Calculated properties

[HSE] orthorhombic Cu2GeSe3, germanium 3d5/2 core state: binding energy from the Fermi level = 30.15 eV
[r2SCAN+rVV10] Pd2PtBi6 [P-31m]: width of hyperbolic range = 0.00 eV, mean interband ε2 from 800 to 2500 nm = 60
[r2SCAN+U] VLi2Br4 [Cmmm, #65] (remark: without LO-TO splitting): top optical phonon = 317 cm-1
[r²SCAN] ordered Sn0.25Ge0.75 [P-4m2, #115] (remark: metallic, and in good metals electrons carry most of the heat): bulk over shear modulus = 1.42, longitudinal sound speed = 4.67 km/s, transverse sound speed = 2.81 km/s, mean sound speed = 3.11 km/s, Debye temperature = 313 K, minimum lattice thermal conductivity = 0.66 W/(m K)
[r2SCAN with spin–orbit coupling] NbTlCl6 [C2/c, #15]: valence spin splitting = 0.00 meV, valence spin splitting coefficient α = 0.00 eV Å, conduction spin splitting = 0.00 meV, conduction spin splitting coefficient α = 0.00 eV Å
[PET-OMat-S (machine-learned potential)] CsBr [P63/mmc, #194], at the lattice parameters of CsI: lowest optical phonon at the zone centre (negative if imaginary) = 14.46 cm⁻¹
[r²SCAN] Ca3BCNCl2 [Pnma, #62]: energy above hull = 0.0 meV/atom, cohesive energy = 5.03 eV/atom, density = 2.54 g/cm³; vs expt.: density 2.53 g/cm³ (orthorhombic, X-ray density)
[r2SCAN+rVV10] ordered Hg0.5Cd0.5Cl [R-3m, #166]: energy above hull = 77 meV/atom, cohesive energy = 2.17 eV/atom, density = 5.76 g/cm³, formation energy with spin-orbit coupling = -0.972 eV/atom
[r²SCAN] Mo3Rh2Ir3 [Immm]: absorption of a small sphere in water (400 to 700 nm) = 7.0 μm²/μm³, absorption of a small sphere in water (700 to 1350 nm) = 2.3 μm²/μm³
[GGA-PBEsol] Ga2SiSe [Aem2, #39]: energy of formation = -0.19 eV/atom
[PBEsol+DMFT at 600 K with a fixed double counting, paramagnetic] V2CrCo3Ga2 [Pn-3m]: paramagnet's gap by DMFT = 0.0 eV, mass enhancement by DMFT = 1.72, electronic heat capacity coefficient γ by DMFT, per formula unit = 27.6 mJ/(mol K²), largest instantaneous local moment along one axis by DMFT = 2.08 μB, paramagnet's largest lasting local moment along one axis by DMFT = 0.53 μB
[GGA-PBEsol] CoTlCl3 [P63/mmc, #194], (10-10) plane strained biaxially by -0.8%: lattice constant c = 5.646 Å, density = 5.480 g/cm³, mean distance to the nearest neighbour = 2.570 Å, shortest distance from Co to its first shell of neighbours = 2.370 Å, longest distance from Co to its first shell of neighbours = 2.377 Å, strain normal to the (10-10) plane = 0.616 %; vs expt.: unstrained CoTlCl3 (P63/mmc): a = 6.907, c = 5.981 Å (X-ray powder photographs)
[GGA-PBEsol] BaSrN6Cl2 [Pm]: mean electronic relative permittivity = 3.352, long-wavelength refractive index (mean over directions) = 1.831
[HSE] α-Al2O3 [R-3c, #167], vacancy–hydrogen complex (Vac_O–H_i) (remark: the atom fills the vacancy): metastable transition level above valence band (+2/+1) = 0.32 eV, metastable transition level below conduction band (+2/+1) = 7.79 eV, metastable transition level above valence band (+1/0) = 7.00 eV, metastable transition level below conduction band (+1/0) = 1.10 eV
[HSE] PuLi2F6 [P-31m, #162]: calculated band gap = 3.81 eV
[r2SCAN+U] Mg2MnNb2O8 [C2/c]: bulk modulus = 143 GPa
[GGA-PBEsol] Ag6LaSi2 [P4/mmm, #123]: volume = 18.0 Å³/atom
[r²SCAN] RuCuZn2, (110) film, about 8 Å thick, with Pd for the outermost Cu: density of states within about 0.2 eV of the Fermi level = 0.816 states/eV per atom
[r²SCAN] Zr8C4O3 [C2/m, #12]: interband ε2 (0.5 eV) = 83, interband ε2 (0.75 eV) = 39, interband ε2 (1 eV) = 30, interband ε2 (1.25 eV) = 26, interband ε2 (1.5 eV) = 23, interband ε2 (2 eV) = 18
[CCSD(T) embedded in RPA+] AlAs, Sb_i migration, charge state -1 (remark: In r2SCAN a form with the displaced host atom further from the guest, or the host further rearranged, lies up to 0.6 eV below the lowest compact form): migration barrier (in all three dimensions) = 0.73 eV
[vdW-DF2] NiMoP(001) surface [Pnma, #62], 10.4 Å slab: work function = 4.43 eV
[PBEsol+DMFT] ordered Ta0.5Nb0.5N [Pmm2, #25]: largest lasting moment of a d shell in the paramagnet = 0.052 μB, largest instantaneous moment of a d shell = 1.569 μB, mass enhancement of the quasiparticles = 1.040
[r2SCAN+rVV10] C10H6Cl6N2Zn [P-4b2, #117]: energy above hull = 228 meV/atom, cohesive energy = 4.65 eV/atom, density = 2.14 g/cm³
[r2SCAN+rVV10 with HSE06 band edges] Pt (111)/AlAsO4 (0001) stack (remark: this method failed a lab check: a barrier's change between two metals on one substrate): electron barrier = 1.92 eV, hole barrier = 4.31 eV